Computed values

Q: What does first-order quasi-harmonic phonons in HSE06 (with r²SCAN's k-mesh correction) give for Zn3WN4 (Pmn21)?
A: The mean linear thermal expansion at 300 K by HSE06 is 5.5 10⁻⁶/K, the mean linear thermal expansion from 300 to 1000 K by HSE06 is 6.8 10⁻⁶/K, the mean Grüneisen parameter at 300 K by HSE06 is 1.00, the thermal pressure coefficient at 300 K by HSE06 is 2.52 MPa/K, the Reuss bulk modulus at 300 K by HSE06 is 152.0 GPa and the heat capacity at constant pressure at 300 K by HSE06 is 151.2 J/(mol K).

Q: What does first-order quasi-harmonic phonons in HSE06 (with r²SCAN's k-mesh correction) give for Ca3WO6 (P21/c)?
A: The mean linear thermal expansion at 300 K by HSE06 is 9.9 10⁻⁶/K, the mean linear thermal expansion from 300 to 1000 K by HSE06 is 11.2 10⁻⁶/K, the mean Grüneisen parameter at 300 K by HSE06 is 1.46, the thermal pressure coefficient at 300 K by HSE06 is 3.68 MPa/K, the Reuss bulk modulus at 300 K by HSE06 is 121.9 GPa and the heat capacity at constant pressure at 300 K by HSE06 is 200 J/(mol K).

Task: estimate the first-order quasi-harmonic phonons in HSE06 (with r²SCAN's k-mesh correction) result for Os2LuSi2 (I4/mmm).
Answer: mean linear thermal expansion at 300 K by HSE06 6.1 10⁻⁶/K, mean linear thermal expansion from 300 to 1000 K by HSE06 6.6 10⁻⁶/K, mean Grüneisen parameter at 300 K by HSE06 1.51, thermal pressure coefficient at 300 K by HSE06 3.43 MPa/K, Reuss bulk modulus at 300 K by HSE06 183.1 GPa and heat capacity at constant pressure at 300 K by HSE06 112.5 J/(mol K)

Task: estimate the first-order quasi-harmonic phonons in HSE06 (with r²SCAN's k-mesh correction) result for wurtz-stannite MgCu2SiSe4.
Answer: mean linear thermal expansion at 300 K by HSE06 10.5 10⁻⁶/K, mean linear thermal expansion from 300 to 1000 K by HSE06 11.2 10⁻⁶/K, mean Grüneisen parameter at 300 K by HSE06 1.09, thermal pressure coefficient at 300 K by HSE06 1.86 MPa/K, Reuss bulk modulus at 300 K by HSE06 57.3 GPa and heat capacity at constant pressure at 300 K by HSE06 186.4 J/(mol K)

Q: What does first-order quasi-harmonic phonons in HSE06 (with r²SCAN's k-mesh correction) give for Heusler TiFe2Si?
A: The mean linear thermal expansion at 300 K by HSE06 is 6.1 10⁻⁶/K, the mean linear thermal expansion from 300 to 1000 K by HSE06 is 7.0 10⁻⁶/K, the mean Grüneisen parameter at 300 K by HSE06 is 1.52, the thermal pressure coefficient at 300 K by HSE06 is 4.69 MPa/K, the Reuss bulk modulus at 300 K by HSE06 is 253.5 GPa and the heat capacity at constant pressure at 300 K by HSE06 is 83.6 J/(mol K).

Q: What does first-order quasi-harmonic phonons in HSE06 (with r²SCAN's k-mesh correction) give for ZnErCsTe3 (Cmcm)?
A: The mean linear thermal expansion at 300 K by HSE06 is 23.9 10⁻⁶/K, the mean Grüneisen parameter at 300 K by HSE06 is 1.16, the thermal pressure coefficient at 300 K by HSE06 is 1.28 MPa/K, the Reuss bulk modulus at 300 K by HSE06 is 16.4 GPa, the heat capacity at constant pressure at 300 K by HSE06 is 150.6 J/(mol K) and the volume at 300 K with vibrations by HSE06 is 37.55 Å³ per atom.
Measurements on it find a volume of 35.01 Å³/atom (153 K, diffraction).

Q: What does first-order quasi-harmonic phonons in HSE06 (with r²SCAN's k-mesh correction) give for YRhO3 (Pnma)?
A: The mean linear thermal expansion at 300 K by HSE06 is 6.9 10⁻⁶/K, the mean linear thermal expansion from 300 to 1000 K by HSE06 is 8.3 10⁻⁶/K, the mean Grüneisen parameter at 300 K by HSE06 is 1.52, the thermal pressure coefficient at 300 K by HSE06 is 4.23 MPa/K, the Reuss bulk modulus at 300 K by HSE06 is 200.6 GPa and the heat capacity at constant pressure at 300 K by HSE06 is 96.0 J/(mol K).

Q: What does first-order quasi-harmonic phonons in HSE06 (with r²SCAN's k-mesh correction) give for WLu2O6 (P2/c)?
A: The mean linear thermal expansion at 300 K by HSE06 is 7.8 10⁻⁶/K, the mean linear thermal expansion from 300 to 1000 K by HSE06 is 9.0 10⁻⁶/K, the mean Grüneisen parameter at 300 K by HSE06 is 1.50, the thermal pressure coefficient at 300 K by HSE06 is 3.92 MPa/K, the Reuss bulk modulus at 300 K by HSE06 is 164.5 GPa and the heat capacity at constant pressure at 300 K by HSE06 is 172.8 J/(mol K).

Task: estimate the first-order quasi-harmonic phonons in HSE06 (with r²SCAN's k-mesh correction) result for Ru2CaC2 (Fddd).
Answer: mean linear thermal expansion at 300 K by HSE06 5.3 10⁻⁶/K, mean linear thermal expansion from 300 to 1000 K by HSE06 6.3 10⁻⁶/K, mean Grüneisen parameter at 300 K by HSE06 1.34, thermal pressure coefficient at 300 K by HSE06 3.32 MPa/K, Reuss bulk modulus at 300 K by HSE06 206.6 GPa and heat capacity at constant pressure at 300 K by HSE06 99.5 J/(mol K)

Q: What does first-order quasi-harmonic phonons in HSE06 (with r²SCAN's k-mesh correction) give for Nb3TiO6 (R-3)?
A: The mean linear thermal expansion at 300 K by HSE06 is 4.6 10⁻⁶/K, the mean linear thermal expansion from 300 to 1000 K by HSE06 is 5.8 10⁻⁶/K, the mean Grüneisen parameter at 300 K by HSE06 is 0.96, the thermal pressure coefficient at 300 K by HSE06 is 2.30 MPa/K, the Reuss bulk modulus at 300 K by HSE06 is 164.8 GPa and the heat capacity at constant pressure at 300 K by HSE06 is 189 J/(mol K).

Q: What does first-order quasi-harmonic phonons in HSE06 (with r²SCAN's k-mesh correction) give for Sc7HfIr16Al8 (Fm-3m)?
A: The mean linear thermal expansion at 300 K by HSE06 is 7.1 10⁻⁶/K, the mean linear thermal expansion from 300 to 1000 K by HSE06 is 7.6 10⁻⁶/K, the mean Grüneisen parameter at 300 K by HSE06 is 1.82, the thermal pressure coefficient at 300 K by HSE06 is 4.61 MPa/K, the Reuss bulk modulus at 300 K by HSE06 is 213.3 GPa and the heat capacity at constant pressure at 300 K by HSE06 is 736 J/(mol K).

Task: estimate the first-order quasi-harmonic phonons in HSE06 (with r²SCAN's k-mesh correction) result for Ga3ScS6 (P-31c).
Answer: mean linear thermal expansion at 300 K by HSE06 11.5 10⁻⁶/K, mean linear thermal expansion from 300 to 1000 K by HSE06 12.3 10⁻⁶/K, mean Grüneisen parameter at 300 K by HSE06 0.37, thermal pressure coefficient at 300 K by HSE06 0.46 MPa/K, Reuss bulk modulus at 300 K by HSE06 13.1 GPa and heat capacity at constant pressure at 300 K by HSE06 223 J/(mol K)

Q: What does first-order quasi-harmonic phonons in HSE06+D3 (with r²SCAN's k-mesh correction) give for Ga2Mg2SeS4 (P-3m1)?
A: The mean linear thermal expansion at 300 K by HSE06 is 9.3 10⁻⁶/K, the mean linear thermal expansion from 300 to 1000 K by HSE06 is 10.2 10⁻⁶/K, the mean Grüneisen parameter at 300 K by HSE06 is 0.71, the thermal pressure coefficient at 300 K by HSE06 is 1.30 MPa/K, the Reuss bulk modulus at 300 K by HSE06 is 44.1 GPa and the heat capacity at constant pressure at 300 K by HSE06 is 200.7 J/(mol K).

Q: What does first-order quasi-harmonic phonons in HSE06 (with r²SCAN's k-mesh correction) give for ordered Ga0.75Al0.25N (Pm)?
A: The mean linear thermal expansion at 300 K by HSE06 is 3.5 10⁻⁶/K, the mean linear thermal expansion from 300 to 1000 K by HSE06 is 5.1 10⁻⁶/K, the mean Grüneisen parameter at 300 K by HSE06 is 0.83, the thermal pressure coefficient at 300 K by HSE06 is 2.08 MPa/K, the Reuss bulk modulus at 300 K by HSE06 is 196.9 GPa and the heat capacity at constant pressure at 300 K by HSE06 is 33.8 J/(mol K).

Q: What does first-order quasi-harmonic phonons in HSE06 (with r²SCAN's k-mesh correction) give for Sr2Ca2Dy2NiAl2O11 (C2/m)?
A: The mean linear thermal expansion at 300 K by HSE06 is 11.8 10⁻⁶/K, the mean linear thermal expansion from 300 to 1000 K by HSE06 is 13.3 10⁻⁶/K, the mean Grüneisen parameter at 300 K by HSE06 is 1.98, the thermal pressure coefficient at 300 K by HSE06 is 5.35 MPa/K, the Reuss bulk modulus at 300 K by HSE06 is 146.8 GPa and the heat capacity at constant pressure at 300 K by HSE06 is 402 J/(mol K).

Task: estimate the first-order quasi-harmonic phonons in HSE06 (with r²SCAN's k-mesh correction) result for orthorhombic Ca2Si.
Answer: mean linear thermal expansion at 300 K by HSE06 15.1 10⁻⁶/K, mean linear thermal expansion from 300 to 1000 K by HSE06 15.8 10⁻⁶/K, mean Grüneisen parameter at 300 K by HSE06 1.21, thermal pressure coefficient at 300 K by HSE06 1.69 MPa/K, Reuss bulk modulus at 300 K by HSE06 36.4 GPa and heat capacity at constant pressure at 300 K by HSE06 71.4 J/(mol K)